{"formula": "MoHoO4Br", "sg": "No. 2", "xc": "r2SCAN shifted to the HSE06 gap", "static refractive index n(0)": 2.02, "electronic dielectric constant": 4.09, "index of refraction n for 589 nm light": 2.08, "birefringence Δn at long wavelengths": 0.120, "optical birefringence at 589 nm": 0.133, "reciprocal dispersive power": 24}
{"formula": "alpha-ZnP2", "sg": "No. 96", "xc": "r2SCAN shifted to the HSE06 gap", "static refractive index n(0)": 2.94, "electronic dielectric constant": 8.64, "index of refraction n for 589 nm light": 3.24, "birefringence Δn at long wavelengths": 0.070, "optical birefringence at 589 nm": 0.103, "direct absorption onset at α = 1 μm⁻¹ [eV]": 2.63, "expt.": "refractive index 3.28 (single crystal, at 632.8 nm, in the basal plane, 293 K)"}
{"formula": "Sr4BiNTe", "sg": "Cmcm", "xc": "r2SCAN+rVV10 shifted to the HSE06 gap", "static refractive index n(0)": 2.64, "electronic dielectric constant": 6.98, "index of refraction n for 589 nm light": 3.07, "birefringence Δn at long wavelengths": 0.071, "optical birefringence at 589 nm": 0.152, "direct absorption onset at α = 1 μm⁻¹ [eV]": 1.71}
{"formula": "PmBa2SbO6", "sg": "No. 225", "xc": "r2SCAN shifted to the HSE06 gap", "remark": "4f levels left out", "static refractive index n(0)": 1.94, "electronic dielectric constant": 3.77, "index of refraction n for 589 nm light": 1.97, "reciprocal dispersive power": 43, "direct absorption onset at α = 1 μm⁻¹ [eV]": 6.28, "calculated onset–gap separation (E_onset − E_gap) [eV]": 0.56}
{"formula": "CeP2S6", "sg": "P42/m", "xc": "r2SCAN+rVV10 shifted to the HSE06 gap", "static refractive index n(0)": 2.58, "electronic dielectric constant": 6.66, "index of refraction n for 589 nm light": 2.78, "birefringence Δn at long wavelengths": 0.256, "optical birefringence at 589 nm": 0.073, "direct absorption onset at α = 1 μm⁻¹ [eV]": 1.77}
{"formula": "Au2CuF6", "sg": "No. 15", "xc": "r2SCAN shifted to the HSE06 gap", "static refractive index n(0)": 2.02, "electronic dielectric constant": 4.10, "index of refraction n for 589 nm light": 2.24, "birefringence Δn at long wavelengths": 0.574, "optical birefringence at 589 nm": 0.854, "direct absorption onset at α = 1 μm⁻¹ [eV]": 2.55}
{"formula": "TiO5S", "sg": "No. 62", "xc": "r2SCAN shifted to the HSE06 gap", "static refractive index n(0)": 1.85, "electronic dielectric constant": 3.43, "index of refraction n for 589 nm light": 1.92, "birefringence Δn at long wavelengths": 0.132, "optical birefringence at 589 nm": 0.161, "reciprocal dispersive power": 17}
{"formula": "Hg4CdF10", "sg": "I4/m", "xc": "r2SCAN shifted to the HSE06 gap", "static refractive index n(0)": 1.73, "electronic dielectric constant": 3.01, "index of refraction n for 589 nm light": 1.77, "birefringence Δn at long wavelengths": 0.000, "optical birefringence at 589 nm": 0.000, "reciprocal dispersive power": 32}
{"formula": "Nb2Sr3O8", "sg": "No. 166", "xc": "r2SCAN shifted to the HSE06 gap", "static refractive index n(0)": 1.90, "electronic dielectric constant": 3.59, "index of refraction n for 589 nm light": 1.93, "birefringence Δn at long wavelengths": 0.025, "optical birefringence at 589 nm": 0.025, "reciprocal dispersive power": 40}
{"formula": "RaK2F4", "sg": "No. 141", "xc": "r2SCAN shifted to the HSE06 gap", "static refractive index n(0)": 1.46, "electronic dielectric constant": 2.12, "index of refraction n for 589 nm light": 1.46, "birefringence Δn at long wavelengths": 0.003, "optical birefringence at 589 nm": 0.003, "reciprocal dispersive power": 92}
{"formula": "KAmO5C", "sg": "No. 194", "xc": "r2SCAN shifted to the HSE06 gap", "static refractive index n(0)": 1.80, "electronic dielectric constant": 3.24, "index of refraction n for 589 nm light": 1.88, "birefringence Δn at long wavelengths": 0.213, "optical birefringence at 589 nm": 0.178, "direct absorption onset at α = 1 μm⁻¹ [eV]": 2.56}
{"formula": "AlCsPo2", "sg": "No. 15", "xc": "r2SCAN shifted to the HSE06 gap+SOC", "static refractive index n(0)": 2.52, "electronic dielectric constant": 6.34, "index of refraction n for 589 nm light": 3.03, "birefringence Δn at long wavelengths": 0.210, "optical birefringence at 589 nm": 0.319, "direct absorption onset at α = 1 μm⁻¹ [eV]": 2.07}
{"formula": "cotunnite-type SnCl2", "xc": "r2SCAN+rVV10 shifted to the HSE06 gap", "static refractive index n(0)": 2.20, "electronic dielectric constant": 4.85, "index of refraction n for 589 nm light": 2.30, "birefringence Δn at long wavelengths": 0.093, "optical birefringence at 589 nm": 0.104, "reciprocal dispersive power": 18}
{"formula": "SmOCl", "sg": "P4/nmm", "xc": "r2SCAN shifted to the HSE06 gap", "static refractive index n(0)": 1.99, "electronic dielectric constant": 3.95, "index of refraction n for 589 nm light": 2.02, "birefringence Δn at long wavelengths": 0.039, "optical birefringence at 589 nm": 0.041, "reciprocal dispersive power": 44}
{"formula": "Ba7GeB6O18", "sg": "No. 148", "xc": "r2SCAN shifted to the HSE06 gap", "static refractive index n(0)": 1.74, "electronic dielectric constant": 3.03, "index of refraction n for 589 nm light": 1.76, "birefringence Δn at long wavelengths": 0.003, "optical birefringence at 589 nm": 0.003, "reciprocal dispersive power": 58}
{"formula": "CH4LiN3", "sg": "No. 14", "xc": "r2SCAN+rVV10 shifted to the HSE06 gap", "static refractive index n(0)": 1.70, "electronic dielectric constant": 2.88, "index of refraction n for 589 nm light": 1.72, "birefringence Δn at long wavelengths": 0.109, "optical birefringence at 589 nm": 0.120, "reciprocal dispersive power": 42}
{"formula": "C18H16N2O2S2", "sg": "No. 2", "xc": "r2SCAN+rVV10 shifted to the HSE06 gap", "static refractive index n(0)": 1.88, "electronic dielectric constant": 3.53, "index of refraction n for 589 nm light": 1.95, "birefringence Δn at long wavelengths": 0.257, "optical birefringence at 589 nm": 0.289, "reciprocal dispersive power": 17}
{"formula": "C10H11N3O5", "sg": "No. 2", "xc": "r2SCAN+rVV10 shifted to the HSE06 gap", "static refractive index n(0)": 1.75, "electronic dielectric constant": 3.08, "index of refraction n for 589 nm light": 1.81, "birefringence Δn at long wavelengths": 0.370, "optical birefringence at 589 nm": 0.438, "reciprocal dispersive power": 18}
{"formula": "Bi2CaS4", "sg": "No. 63", "xc": "r2SCAN+rVV10 shifted to the HSE06 gap", "static refractive index n(0)": 3.25, "electronic dielectric constant": 10.5, "index of refraction n for 589 nm light": 3.91, "birefringence Δn at long wavelengths": 0.226, "optical birefringence at 589 nm": 0.584, "direct absorption onset at α = 1 μm⁻¹ [eV]": 1.89}
{"formula": "Zn5TeSe4", "sg": "No. 160", "xc": "r2SCAN shifted to the HSE06 gap+SOC", "static refractive index n(0)": 2.54, "electronic dielectric constant": 6.47, "index of refraction n for 589 nm light": 2.73, "birefringence Δn at long wavelengths": 0.005, "optical birefringence at 589 nm": 0.050, "direct absorption onset at α = 1 μm⁻¹ [eV]": 2.22}
{"formula": "braggite (Pt3PdS4)", "xc": "r2SCAN shifted to the HSE06 gap", "static refractive index n(0)": 3.68, "electronic dielectric constant": 13.6, "index of refraction n for 589 nm light": 4.62, "birefringence Δn at long wavelengths": 0.098, "optical birefringence at 589 nm": 0.634, "direct absorption onset at α = 1 μm⁻¹ [eV]": 1.39}
{"formula": "Cs2NaPCl6", "sg": "Fm-3m", "xc": "r2SCAN+rVV10 shifted to the HSE06 gap", "static refractive index n(0)": 1.94, "electronic dielectric constant": 3.77, "index of refraction n for 589 nm light": 2.02, "reciprocal dispersive power": 15, "direct absorption onset at α = 1 μm⁻¹ [eV]": 3.66, "calculated onset–gap separation (E_onset − E_gap) [eV]": 0.21}
{"formula": "HgNa2I4", "sg": "No. 227", "xc": "r2SCAN shifted to the HSE06 gap+SOC", "static refractive index n(0)": 2.07, "electronic dielectric constant": 4.28, "index of refraction n for 589 nm light": 2.28, "direct absorption onset at α = 1 μm⁻¹ [eV]": 2.00, "calculated onset–gap separation (E_onset − E_gap) [eV]": 0.04, "direct absorption onset at α = 10 μm⁻¹ [eV]": 2.98}
{"formula": "CsLu(SeO4)2", "sg": "P-3", "xc": "r2SCAN shifted to the HSE06 gap", "static refractive index n(0)": 1.63, "electronic dielectric constant": 2.65, "index of refraction n for 589 nm light": 1.64, "birefringence Δn at long wavelengths": 0.014, "optical birefringence at 589 nm": 0.014, "reciprocal dispersive power": 56}
{"formula": "LiCsSeCl6", "sg": "No. 149", "xc": "r2SCAN+rVV10 shifted to the HSE06 gap", "static refractive index n(0)": 1.97, "electronic dielectric constant": 3.86, "index of refraction n for 589 nm light": 2.08, "birefringence Δn at long wavelengths": 0.014, "optical birefringence at 589 nm": 0.024, "reciprocal dispersive power": 11}
{"formula": "RbSrHoBr6", "sg": "P-31c", "xc": "r2SCAN+rVV10 shifted to the HSE06 gap", "static refractive index n(0)": 1.71, "electronic dielectric constant": 2.91, "index of refraction n for 589 nm light": 1.74, "birefringence Δn at long wavelengths": 0.011, "optical birefringence at 589 nm": 0.012, "reciprocal dispersive power": 33}
{"formula": "Sr2CoCmO6", "sg": "No. 2", "xc": "r2SCAN+U shifted to the HSE06 gap", "static refractive index n(0)": 2.89, "electronic dielectric constant": 8.33, "index of refraction n for 589 nm light": 3.34, "birefringence Δn at long wavelengths": 0.613, "optical birefringence at 589 nm": 2.076, "direct absorption onset at α = 1 μm⁻¹ [eV]": 1.36}
{"formula": "LaSF", "sg": "No. 129", "xc": "r2SCAN shifted to the HSE06 gap", "static refractive index n(0)": 2.28, "electronic dielectric constant": 5.18, "index of refraction n for 589 nm light": 2.38, "birefringence Δn at long wavelengths": 0.132, "optical birefringence at 589 nm": 0.165, "direct absorption onset at α = 1 μm⁻¹ [eV]": 3.35, "expt.": "refractive index 2.06 (tetragonal, PbFCl type, least principal value, immersion)"}
{"formula": "Ta3YN6", "sg": "No. 11", "xc": "r2SCAN shifted to the HSE06 gap", "static refractive index n(0)": 3.23, "electronic dielectric constant": 10.5, "index of refraction n for 589 nm light": 3.70, "birefringence Δn at long wavelengths": 0.220, "optical birefringence at 589 nm": 0.480, "direct absorption onset at α = 1 μm⁻¹ [eV]": 1.56}
{"formula": "SrNaRb2Cl5", "sg": "No. 36", "xc": "r2SCAN+rVV10 shifted to the HSE06 gap", "static refractive index n(0)": 1.60, "electronic dielectric constant": 2.56, "index of refraction n for 589 nm light": 1.62, "birefringence Δn at long wavelengths": 0.012, "optical birefringence at 589 nm": 0.013, "reciprocal dispersive power": 49}
{"formula": "PtSe2", "sg": "Pnma", "xc": "r2SCAN shifted to the HSE06 gap", "static refractive index n(0)": 4.55, "electronic dielectric constant": 20.7, "index of refraction n for 589 nm light": 4.80, "birefringence Δn at long wavelengths": 0.494, "optical birefringence at 589 nm": 0.635, "direct absorption onset at α = 1 μm⁻¹ [eV]": 0.89}
{"formula": "Al3EuLaO7", "sg": "No. 4", "xc": "r2SCAN shifted to the HSE06 gap", "static refractive index n(0)": 1.78, "electronic dielectric constant": 3.16, "index of refraction n for 589 nm light": 1.85, "birefringence Δn at long wavelengths": 0.034, "optical birefringence at 589 nm": 0.062, "direct absorption onset at α = 1 μm⁻¹ [eV]": 2.78}